DFT results

MgBe25Te26 (P3, No. 143), (11-20)-oriented surface by r2SCAN meta-GGA => surface energy per unit area 0.39 J m-2
ZrCuGeAs (P4/nmm, No. 129), positive charge carriers (holes) by r2SCAN + spin-orbit coupling (remark: The undoped crystal's own electrons and holes change the coefficient by 10 μV/K or more up to 10²¹ per cm³ at 300 K, up to 10²¹ at 600 K and up to 10²¹ at 900 K, and the second set's often at heavier doping and lower temperature too. Those values, of which some even have their sign reversed, hang on the overlap, and on giving electrons and holes the same relaxation time. r2SCAN can close a real gap) => S at carrier concentration 1e+18 cm⁻³ and T = 900 K -17 uV/K, S at carrier concentration 1e+19 cm⁻³ and T = 900 K -16 uV/K, S at carrier concentration 1e+20 cm⁻³ and T = 900 K -15 uV/K
AgInTeSe (Cc), (110) surface, ending in Ag over Te, from the bulk band edges by r2SCAN+rVV10 => CBM depth below vacuum 4.88 eV
CdZnS2 (P-4m2, No. 115) by r2SCAN meta-GGA => Kurtz–Perry effective second-harmonic generation coefficient d_KP 10.7 pm/V, max. d_SHG (all polarizations parallel) 14.7 pm/V, Miller's rule coefficient Δ 0.118 pm/V
Ba8ZnSn2 (C2/m, No. 12) by r2SCAN meta-GGA => magnetic moment 0.00 μB/atom
CsCuThTe3 (Cmcm, No. 63) by HSE06 hybrid DFT => theoretical band gap 1.71 eV
LuVxRh1−xO3 (x = 0.25) (Pnma, No. 62), statistically disordered mixed crystal by r2SCAN+U => ΔH_mix -0.4 meV per atom, mixing enthalpy interaction parameter -0.012 eV per shared site, total spin moment per atom 0.10 μB/atom, density 9.42 g/cm3, departure of the cell volume from Vegard's law (positive if larger) 0.0 %
TaS2/1L-α-In2Se3 (tetrahedral In down) by r2SCAN+rVV10 => energy per unit area to separate the interface into unrelaxed slabs 0.260 J m-2, out-of-plane spacing between the 2D layer and the electrode 3.342 Å, contact work function 6.132 eV, vacuum-level shift ΔE_vac upon sheet adsorption 0.537 eV
Mn4InSnC2 (P-6m2, No. 187) by r2SCAN meta-GGA => average QTAIM atomic volume of Mn 10.4 Å³, average QTAIM atomic volume of In 20.8 Å³, average QTAIM atomic volume of Sn 22.4 Å³, average QTAIM atomic volume of C 10.4 Å³
CuNb2Sb3 (P-4m2, No. 115) by DFT (PBEsol) => lowest optical phonon frequency at Γ (imaginary shown as negative) 91.66 cm-1
C12H17ClN4O (P-1, No. 2) by r2SCAN+rVV10 => C11 17.8 GPa, C12 9.4 GPa, C13 8.7 GPa, C22 31.6 GPa, C23 10.5 GPa, C33 17.0 GPa
Mg7Ni2In2 (Immm, No. 71) by r2SCAN meta-GGA => L* (CIELAB colour) 86, a* -1, CIELAB b* -4, colour coordinate C* (CIELAB) 4
ScZr3Mn8 (Cm, No. 8) by r2SCAN meta-GGA => volume dependence of the magnetic moment, ∂ln m/∂ln V 1.26, bulk modulus under hydrostatic loading 73.5 GPa
LaLuxSc1−xO3 (x = 0.625) (Pnma, No. 62), statistically disordered mixed crystal by HSE06 hybrid DFT => theoretical band gap including spin-orbit coupling 5.78 eV, theoretical band-gap bowing 0.71 eV, SOC-corrected bandgap bowing parameter 1.08 eV
Pr4O4Se3 (Amm2, No. 38) by r2SCAN meta-GGA => Froehlich coupling parameter of the electron polaron 1.42, conduction-band polaron binding energy 52 meV, electron polaron effective mass 0.39 m0, hole Fröhlich coupling constant 2.04, E_bind of the hole polaron 70 meV, hole polaron effective mass 1.4 m0
C3N4 (P63/m, No. 176) by diffusion Monte Carlo on cohesion (with LDA's fixed nodes) => DMC atomization energy per atom 5.49 eV atom⁻¹
VSe (R-3m, No. 166) by r2SCAN+rVV10 => max. atomic moment 2.53 Bohr magnetons, volume magnetization μ_0M 0.00 T, energy of the lowest non-ferromagnetic order relative to the ferromagnetic state -138 meV per magnetic atom
ScTiO (P4/nmm, No. 129) by r2SCAN meta-GGA (remark: metallic, and in good metals electrons carry most of the heat) => ratio of bulk to shear moduli (K/G) 1.97, longitudinal wave velocity 7.43 km s⁻¹, shear wave velocity 4.09 km s⁻¹, v_m 4.55 km s⁻¹, Debye temperature θ_D 572 K, κ_L,min 1.5 W/(m K)
VMnAs2 (Pmc21, No. 26) by r2SCAN meta-GGA => formation enthalpy -0.52 eV atom⁻¹
CsHgAmSe3 (Cmcm, No. 63) by r2SCAN+rVV10 => Am-site μ_spin magnitude (incl. SOC) 5.81 Bohr magnetons, spin contribution to the total magnetic moment with SOC 5.85 μB per formula unit
K2Fe(SO4)2·2H2O (P-1, No. 2) by r2SCAN+U => d_NN(H–O) 0.97 Å, d_NN(S–O) 1.47 Å, d_NN(Fe–O) 2.09 Å, d_NN(K–O) 2.74 Å
Sr3YS4 (Cmmm, No. 65) by r2SCAN+rVV10 => DOS at the Fermi level 0.23 per eV per atom
Zr4AlC2P (P-6m2, No. 187) by r2SCAN meta-GGA => electric field gradient V_zz at P -0.76 ×10²¹ V/m², (V_xx − V_yy)/V_zz at the P site 0.00
Ti8Mo2Ir (C2/m, No. 12) by r2SCAN meta-GGA => G-modulus 59.7 GPa, E 158 GPa, negative ratio of transverse to axial strain 0.33, density 7.17 g/cm3, bulk modulus under hydrostatic loading 151 GPa, elastic anisotropy index Aᵁ 0.07
Dy3BeCrS7 (P63, No. 173), at T = 300 K by r2SCAN meta-GGA => κ_L 2.1 W/(m K), isotopically pure lattice thermal conductivity 2.1 W/(m K), κ_lat (grain size 100 nm) 1.4 W/(m K), lattice component of thermal diffusivity 1.1 mm²/s, constant-volume heat capacity 1.85 MJ/(m³ K), heat-capacity-weighted anharmonic phonon linewidth as a percentage of frequency 1.7
WZ GaAs by r2SCAN meta-GGA => lattice parameter a 3.994 Å, lattice constant c 6.587 Å, density 5.280 g/cm3, average distance from each atom to its closest neighbor 2.451 Å, average distance from As to its 4 nearest neighbors 2.454 Å [measured: a = 3.989, c = 6.564 Å (powder); GaAs (zincblende, F-43m): density 5.316 g/cm³ (300 K)]
MnPtAu2 (I4/mmm, No. 139) by r2SCAN meta-GGA => free-carrier plasma frequency 4.70 eV, RMS Fermi velocity 6.35 ×10⁵ m/s, product of resistivity and mean free path 15.1 ×10⁻¹⁶ Ω m², minimum plasma frequency 4.44 eV, maximum Drude plasma frequency 4.83 eV, ρ_0λ along the best axis 14.8 ×10⁻¹⁶ Ω m²
Y6PdSe2S3 (C2/m) by r2SCAN meta-GGA => real part of the dielectric constant at a wavelength of 633 nm -5.0, imaginary part of the relative permittivity at 633 nm 7.0
RuI3 (R-3), sheet, 1 layer by rVV10 => work function φ 5.38 eV
Mn3Cr4CmO12 (Im-3, No. 204) by r2SCAN+U => F_vib(50 K) 72 meV per atom, F_vib(100 K) 70 meV per atom, F_vib(200 K) 63 meV per atom, F_vib(298 K) 49 meV per atom, F_vib(600 K) -29 meV per atom, F_vib(1000 K) -188 meV per atom
Lu3CmS6 (P21/m, No. 11) by r2SCAN meta-GGA => d_NN(Lu–S) 2.60 Å, shortest Cm–S bond length 2.85 Å
Ca2As2Te (I4/mmm, No. 139) by r2SCAN+rVV10 => electric field gradient V_zz at Ca -0.24 ×10²¹ V/m², (V_xx − V_yy)/V_zz at the Ca site 0.00, magnitude of C_Q(Ca) 0.232 MHz, highest Ca NQR frequency 0.050 MHz, electric field gradient V_zz at As -34.1 ×10²¹ V/m², (V_xx − V_yy)/V_zz at the As site 0.00